First-principles data

Sr$_{6}$FeIr$_{2}$O$_{12}$ [C2/m, No. 12] by HSE06 hybrid DFT -> maximum absolute site-projected moment within Fe spheres 3.97 μB, maximum absolute site-projected moment within Ir spheres 0.74 μB, maximum absolute site-projected moment within O spheres 0.23 μB
PbPd in contact with amorphous Al$_{2}$O$_{3}$ by r2SCAN with HSE06 band edges (remark: a learned potential made the glass; doubtful) -> barrier height Φ$_{Bp}$ 4.24 eV
La$_{2}$ZnNiS$_{6}$ [P2$_{1}$/c, No. 14] by r2SCAN+rVV10 -> max. atomic moment 0.76 μB, magnetization 0.00 T, energy gain of the FM state over the most stable alternative spin configuration -17 meV per magnetic atom
BaTaN2 [Cmce] by r2SCAN meta-GGA -> EFG V$_{zz}$ (Ba) -12.0 ×10²¹ V/m², EFG asymmetry parameter η at the Ba site 0.29, Ba quadrupolar coupling constant C$_{Q}$ (absolute value) 68.7 MHz, highest Ba NQR frequency 34.9 MHz, EFG V$_{zz}$ (Ta) -34.5 ×10²¹ V/m², EFG asymmetry parameter η at the Ta site 0.03
orthorhombic CaZrO3 [Pnma], holes by HSE06 + spin-orbit coupling -> peak τ-scaled power factor σS²/τ at room temperature 14 ×10¹⁰ W/(m K² s), peak τ-scaled power factor σS²/τ at 600 K 29 ×10¹⁰ W/(m K² s), peak τ-scaled power factor σS²/τ at 900 K 34 ×10¹⁰ W/(m K² s)
SrSn(PO4)2 [C2/m] by r2SCAN meta-GGA -> centre of the most intense infrared absorption band 955 cm⁻¹, highest infrared intensity among the vibrational modes 2337 km/mol, total intensity of the IR-active modes 8366 km/mol, highest polar longitudinal optical phonon frequency 1214 cm⁻¹
RbLi3Cd4F12 [Im-3] by r2SCAN meta-GGA -> Li–F nearest-neighbor distance 1.97 Å, Cd–F nearest-neighbor distance 2.23 Å, Rb–F nearest-neighbor distance 2.96 Å
Fe$_{3}$Rh$_{2}$Ir$_{3}$ [Pmmm, No. 47] by r2SCAN meta-GGA -> rigidity modulus 129 GPa, E 330 GPa, negative ratio of transverse to axial strain 0.28, density 14.7 g/cm³, incompressibility K 255 GPa, universal elastic anisotropy index 0.65
SnPtS2Te2 [P3m1], Ga substituting for Sn, 25% Ga by r2SCAN+D3(BJ) -> unit-cell parameter a 3.808 Å, c 11.63 Å, doped-site bond distance d$_{avg}$, averaged over the 6 nearest neighbours 2.546 Å, volume change per atom -3.711 %
ScAlWO$_{6}$ [P$\bar{3}$1c, No. 163] by r2SCAN meta-GGA -> Al quadrupolar coupling constant C$_{Q}$ (absolute value) 0.018 MHz, highest Al NQR frequency 0.006 MHz, EFG V$_{zz}$ (W) 13.5 ×10²¹ V/m², EFG asymmetry parameter η at the W site 0.00, EFG V$_{zz}$ (O) -2.06 ×10²¹ V/m², EFG asymmetry parameter η at the O site 0.56
La$_{3}$InGe$_{2}$ [Immm, No. 71] by r2SCAN meta-GGA -> ħω_p 1.99 eV, √⟨v_F²⟩ 2.49 ×10⁵ m/s, figure of merit ρ$_{0λ}$ 34.1 ×10⁻¹⁶ Ω m², smallest principal plasma frequency 1.68 eV, ħω_p (max) 2.37 eV, ρ × λ (best axis) 24.6 ×10⁻¹⁶ Ω m²
C$_{7}$H$_{9}$NO$_{2}$S [P1, No. 1] by r2SCAN+D3(BJ) -> unit-cell parameter a 5.007 Å, unit-cell edge length b 8.175 Å, c 9.680 Å, density 1.506 g/cm³, mean NN distance 1.160 Å, minimum distance from C to its nearest neighbors 1.081 Å; vs experimental value: a = 5.156, b = 8.325, c = 9.858 Å (single crystal, 295 K, single-crystal X-ray diffraction, on the paper's own axes)
magnesium telluride [P6$_{3}$/mmc, No. 194] by r2SCAN+rVV10 -> C11 92.4 GPa, C12 34.3 GPa, C13 28.3 GPa, C33 99.7 GPa, C44 27.6 GPa
Ag$_{5}$VS$_{4}$Cl$_{2}$ [Amm2, No. 38] by r2SCAN shifted to the HSE06 gap -> index of refraction for a-polarized light (589 nm) 3.64, index of refraction along b at a wavelength of 589 nm 3.21, index of refraction for c-polarized light (589 nm) 3.78
ordered WS$_{0.75}$Se$_{1.25}$ [P3m1, No. 156] by rVV10 -> average volume per atom 20.3 Å³/atom
diindium pentatelluride [I4/m, No. 87], conduction electrons by HSE06 + spin-orbit coupling -> peak τ-scaled power factor σS²/τ at room temperature 22 ×10¹⁰ W/(m K² s), peak τ-scaled power factor σS²/τ at 600 K 61 ×10¹⁰ W/(m K² s), peak τ-scaled power factor σS²/τ at 900 K 89 ×10¹⁰ W/(m K² s)